Calculated properties

| crystal | symmetry | case | functional | remark | result | observed |
|---|---|---|---|---|---|---|
| Mg3Ga2Al | Ibam, orthorhombic | - | DFT (r2SCAN) | - | K0 56 GPa | - |
| Sr3Al3Ge2 | Cmcm, orthorhombic | - | DFT (r2SCAN) | - | bulk resistivity times mean free path along the axis where the product is largest 94.7 ×10⁻¹⁶ Ω m² | - |
| Cs2RbScF6 | Fm-3m, cubic | - | DFT (r2SCAN) | - | calculated minimum vertical gap between the valence and conduction bands 7.61 eV | - |
| La2Cu2Zn3 | C2/m, monoclinic | - | DFT (r2SCAN) | - | average La Bader charge 1.18 e; average Cu Bader charge -0.65 e; average Zn Bader charge -0.35 e | - |
| LaPtGa | P63/mmc | - | DFT (r2SCAN) | - | principal component of the electric field gradient at the lanthanum site -7.24 ×10²¹ V/m²; quadrupole asymmetry parameter for lanthanum 0.00; La quadrupolar coupling magnitude 36.0 MHz; position of the highest-frequency peak in the lanthanum NQR spectrum 7.72 MHz; principal component of the electric field gradient at the gallium site 15.7 ×10²¹ V/m²; quadrupole asymmetry parameter for gallium 0.00 | - |
| Mn3(P2O7)2 | P-1, triclinic | - | r2SCAN+U | - | NN P–O separation 1.49 Å; NN Mn–O separation 1.89 Å | - |
| Eu2Mg(BO3)2 | C2/m | 151Eu Mössbauer spectrum | DFT (r2SCAN) | - | europium isomer shift referenced to EuF3 -13.6 mm/s; nuclear quadrupole coupling constant of europium 14.75 mm/s; principal component of the electric field gradient at the europium site 11.7 ×10²¹ V/m²; quadrupole asymmetry parameter for europium 0.04 | - |
| MgGa2GeN4 | Pmn2_1, orthorhombic | - | DD-RSH-CAM with spin-orbit coupling | - | calculated energy band gap 4.18 eV | - |
| NaInS2 | R-3m, rhombohedral | holes | HSE06+SOC | - | maximum S²σ/τ at 300 K 43 ×10¹⁰ W/(m K² s); maximum S²σ/τ at 600 K 84 ×10¹⁰ W/(m K² s); maximum S²σ/τ at 900 K 110 ×10¹⁰ W/(m K² s) | - |
| Ba2WO5 | Pnma, orthorhombic | Sr-for-Ba substitution (site 1 of 2), 1 in 8 | DFT (r2SCAN) | - | cell parameter a 7.415 Å; lattice constant b 5.720 Å; cell length c 11.41 Å; average nearest-neighbor distance at the 10-coordinate dopant site 2.784 Å; per-atom volume change ΔV/V0 -1.413 % | - |
| Hf2TiNi2Pd2As4 | Pm | - | DFT (r2SCAN) | - | elastic modulus c11 205 GPa; elastic modulus c12 106 GPa; elastic modulus c13 91.2 GPa; elastic modulus c22 221 GPa; elastic modulus c23 110 GPa; elastic modulus c33 255 GPa | - |
| VPd2Ni | P4/mmm, tetragonal | on the lattice of VPd2Au | hybrid DFT (HSE06) | - | min. optical phonon freq. at Γ (imag. as negative) 80.69 cm⁻¹ | - |
| NbIrGe | P-6m2, hexagonal | - | DFT-PBEsol | - | volume per atom 15.2 Å^3/atom | NbIrGe (Pnma): volume = 15.52 Å³/atom (diffraction) |
| NbCu3Po4 | P-43m, cubic | - | r2SCAN+rVV10 | - | volume per atom 27.5 Å^3/atom | - |
| K5Ti3F14 | P4/mnc, tetragonal | - | r2SCAN+U | - | conduction-band effective mass parallel to the ab plane 32 mₑ | - |
| CaNiN2 | Amm2 | - | DFT (r2SCAN) | - | total magnetic moment per atom 0.00 μB per atom | - |
| KTaSBr4 | C2, monoclinic | - | r2SCAN+SOC | - | spin-orbit-induced spin splitting in the valence band 31 meV; spin-orbit-induced spin splitting in the conduction band 29 meV; conduction band spin splitting parameter αc 0.21 eV Å | - |
| CaMnAs2 | P4/nmm, tetragonal | - | DFT (r2SCAN) | - | total magnetic moment per atom 0.00 μB per atom | - |
| a-Si0.7K0.3O1.55 | - | - | r2SCAN+rVV10 | a learned potential made the glass; the cells have voids; this method failed its lab check; its conductivities tend to be low | κAF at 300 K 0.625 W/mK; thermal diffusivity at 300 K 0.377 mm²/s | - |
| Zr2Ru5AlB2 | P4/mbm | - | DFT (r2SCAN) | - | interband ε2 at 3 eV 20; interband ε2 at 5 eV 12 | - |
| Hg2SiF8 | C2/m, monoclinic | - | hybrid DFT (HSE06) | - | calculated energy band gap 3.83 eV | - |
| a-Sn0.13Ge0.2Sb0.2S0.47 | - | - | r2SCAN with HSE06's shift | a learned potential made the glass; this method failed a lab check: Tauc gap, between like materials | calculated optical band gap Eg from the Tauc plot 0.945 eV | - |
| Mg2VNi9 | P4/mmm, tetragonal | - | DFT (r2SCAN) | - | V 3d PDOS per atom integrated over occupied states 4.0; occupied V 3d band center relative to the Fermi level -2.74 eV; Ni 3d PDOS per atom integrated over occupied states 8.9; occupied Ni 3d band center relative to the Fermi level -1.99 eV | - |
| Ba3Ca2Si2N6 | C2/c | Ba on Ca's site | r2SCAN with HSE06 band edges | - | unpaired-electron count n_unp at a net charge of +1 1; unpaired-electron count n_unp at a net charge of 0 0.00; unpaired-electron count n_unp at a net charge of -1 1 | - |
| Lu(SeO3)F | P2_1/m, monoclinic | F self-interstitial, in the growth that favours it most | r2SCAN with HSE06 band edges | - | defect formation energy of the +1 charge state for EF at the valence band edge 0.64 eV; defect formation energy of the 0 charge state for EF at the valence band edge 1.47 eV; defect formation energy of the -1 charge state for EF at the valence band edge 2.77 eV | - |
| Ir2SnTe | P-6m2, hexagonal | - | DFT (r2SCAN) | - | volumetric mass density 13.26 g/cm3; formation energy with respect to competing phases 194 meV atom⁻¹; cohesive energy (E_coh) 5.05 eV per atom; electronic DOS g(EF) 0.55 per eV per atom | - |
| ordered BaTa0.5Nb0.5O3 | P4/mmm, tetragonal | 1 + 1 superlattice | DFT (r2SCAN) | - | calculated energy band gap 0.00 eV | - |
| Ti3Mo2Al | P4/mmm, tetragonal | - | MACE-MPA-0 (machine-learned potential) | - | K0 144 GPa | - |
| In0.1875Al0.125Ga0.6875P–In0.3125Ga0.6875As0.6875P0.3125 heterointerface, coherently strained to (001)-oriented GaAs | - | - | HSE06+SOC | - | electron barrier from the first layer into the second layer -0.255 eV; hole barrier from the first layer into the second layer -0.390 eV; calculated band gap of the first layer 1.889 eV; calculated band gap of the second layer 1.244 eV | - |
| MgPt2Ga | I4/mmm | - | DFT (r2SCAN) | - | formation energy from the elements -0.80 eV per atom | - |
| Mg2NiCr3S8 | R-3m | at 300 K | DFT (r2SCAN) | metallic, and in good metals electrons carry most of the heat; the lattice part leaves out scattering by electrons, so may be too high | lattice thermal conductivity 6.1 W/mK; isotopically pure lattice thermal conductivity 6.1 W/mK; phonon thermal conductivity κph in grains of size 100 nm 3.8 W/mK; thermal diffusivity α (lattice only) 3.1 mm²/s; CV/V 1.97 MJ/(m³ K); heat-capacity-weighted phonon–phonon linewidth in per cent of frequency 1.4 | - |
| SiB6 | Pm-3m | - | rVV10 | from a calculation that gave no moduli | elastic stiffness constant C11 399 GPa; elastic stiffness constant C12 22.1 GPa; elastic stiffness constant C13 22.1 GPa; elastic stiffness constant C33 399 GPa; elastic stiffness constant C44 -5.7 GPa; elastic stiffness constant C66 -5.7 GPa | - |